GaCu$_{5}$ (space group P$\bar{6}$2m) | r²SCAN | elastic stiffness constant C$_{11}$ 228 GPa | elastic stiffness constant C$_{12}$ 144 GPa | elastic stiffness constant C$_{13}$ 95.0 GPa | elastic stiffness constant C$_{33}$ 271 GPa | elastic stiffness constant C$_{44}$ 44.5 GPa
Y2Pd4Pt2B (space group P4/mmm) | r²SCAN | G 37.6 GPa | Young's modulus E 104 GPa | transverse contraction ratio 0.39 | density 11.3 g/cm3 | modulus of hydrostatic compression 155 GPa | universal anisotropy index A^U 1.1
Zr$_{2}$HfSc$_{5}$ (space group Pbam) | r²SCAN | density of electronic states at ε$_{F}$ 1.34 per eV per atom
RuLa$_{3}$Mg (space group Pm$\bar{3}$m) | rSCAN | electronic density of states near the Fermi level (within about 0.2 eV) 0.924 states/eV per atom
non-crystalline aluminum silicon hafnium tantalum oxide (Al$_{0.43}$Si$_{0.21}$Hf$_{0.18}$Ta$_{0.18}$O$_{1.875}$) | r2SCAN+rVV10 (remark: a learned potential made the glass; this method failed its lab check; its conductivities tend to be low) | thermal conductivity at 100 K from Allen-Feldman theory 0.365 W/(m K) | thermal conductivity at 150 K from Allen-Feldman theory 0.527 W/(m K) | thermal conductivity at 200 K from Allen-Feldman theory 0.648 W/(m K) | thermal conductivity at 250 K from Allen-Feldman theory 0.738 W/(m K) | thermal conductivity at 400 K from Allen-Feldman theory 0.893 W/(m K) | thermal conductivity at 500 K from Allen-Feldman theory 0.946 W/(m K)
Cr2TaNbC4 (space group Imma), Imma order with 62% unlike pairs | optPBE-vdW (remark: not the ground state) | magnetization M 0.5 μB/atom
Cu$_{3}$Ni$_{2}$Sr (space group Cmcm) | r²SCAN | nearest-neighbour bond length d(Ni–Cu) 2.41 Å | nearest-neighbour bond length d(Sr–Cu) 3.00 Å
In2Te2S (space group Imm2), at 600 K | r2SCAN+rVV10 | heat-carrier mean free path (median) 15 nm | median v$_{g}$ of heat-carrying phonons 1.5 km/s | median heat-carrier lifetime 8.8 ps
Cu$_{2}$GeS$_{3}$ (space group Cmc2$_{1}$) | PET-MAD-S 1.6 (machine-learned potential) | bulk modulus K 78 GPa
LaGaO$_{3}$ (110) (Pnma)/Cr$_{2}$O$_{3}$ (01$\bar{1}$2) (R$\bar{3}$c) heterojunction | r2SCAN+rVV10 with HSE06 band edges | E$_{v}$(LaGaO$_{3}$) - E$_{v}$(Cr$_{2}$O$_{3}$) -1.42 eV | E$_{c}$(LaGaO$_{3}$) - E$_{c}$(Cr$_{2}$O$_{3}$) -0.46 eV
CdMgO$_{2}$ (space group R$\bar{3}$m), substitutional N impurity at the O site | HSE (remark: further charges may be stable) | (2+/0) CTL above the VBM 0.99 eV | (2+/0) CTL below the CBM 1.94 eV | (0/−) CTL above the VBM 1.61 eV | (0/−) CTL below the CBM 1.32 eV
V$_{2}$Se$_{9}$ (110) (C2/c)/Hg$_{2}$GeSe$_{4}$ (001) (I$\bar{4}$) heterojunction | r2SCAN+rVV10 with HSE06 band edges | E$_{v}$(V$_{2}$Se$_{9}$) - E$_{v}$(Hg$_{2}$GeSe$_{4}$) -0.15 eV | E$_{c}$(V$_{2}$Se$_{9}$) - E$_{c}$(Hg$_{2}$GeSe$_{4}$) 0.26 eV
Ag2SiO3 (space group P212121), at 300 K | r²SCAN | heat-carrier mean free path (median) 6.4 nm | median v$_{g}$ of heat-carrying phonons 1.6 km/s | median heat-carrier lifetime 5.1 ps
MnTi$_{2}$B$_{2}$ (111) (space group P4/mbm), no spin | r²SCAN | surface energy γ 3.5 J m⁻²
Pd$_{2}$B (010) (Pnnm)/Ba$_{5}$Sb$_{4}$ (100) (Cmce) interface | r2SCAN+rVV10 | shortest distance across the interface 2.62 Å | interface dipole (ID) 0.488 eV
AlHf$_{4}$GeC$_{2}$ (space group P$\bar{6}$m2) | r²SCAN | G 111 GPa | Young's modulus E 268 GPa | transverse contraction ratio 0.21 | density 10.7 g/cm3 | modulus of hydrostatic compression 154 GPa | universal anisotropy index A^U 0.02
2D heterostructure PtSTe/PtS$_{2}$ | r2SCAN+rVV10 with HSE06 band edges (remark: this method failed a lab check: barrier for holes) | E$_{v}$(PtS$_{2}$) - E$_{v}$(PtSTe) -1.650 eV
HfZr5Ru4 (space group P4/mmm) | r²SCAN | N_5d(E$_{F}$) of Hf in states/(eV·Hf atom) 0.75 | N_4d(E$_{F}$) of Zr in states/(eV·Zr atom) 0.39 | N_4d(E$_{F}$) of Ru in states/(eV·Ru atom) 0.21
Zr2TiCo3Cu6 (space group Fmmm), -0.8% biaxial strain in the (001) plane | GGA-PBEsol | electronic density of states near the Fermi level (within about 0.4 eV) 0.391 states/eV per atom | ΔE vs. the undeformed cell 1.132 meV/atom | average in-plane stress (tensile positive) -1.648 GPa
V$_{2}$Mn$_{3}$Co$_{3}$O$_{16}$ (space group P1) | r2SCAN+U | Curie temperature 8.9 K | mean-field ordering temperature 71 K | T$_{CW}$ 61 K | magnon band width 45 meV
In$_{2}$ZnZr (space group P4/mmm) | r²SCAN | bulk modulus K 94 GPa
Sc$_{2}$Ag$_{3}$GeSe$_{6}$ (space group C2/m) | r²SCAN | E$_{f}$ -0.9 eV atom⁻¹
orthorhombic BaSi$_{2}$ (001), terminated by Ba over 2 Si, from the bulk band edges | r²SCAN | E$_{vac}$ − E$_{CBM}$ 2.0 eV; vs lab value: BaSi2 (Pnma): surface electron affinity 3.2 eV (film)
Zr$_{2}$N (space group I4$_{1}$/amd) | r²SCAN | lowest optical-branch frequency at the BZ center (negative for an imaginary mode) 159.8 cm⁻¹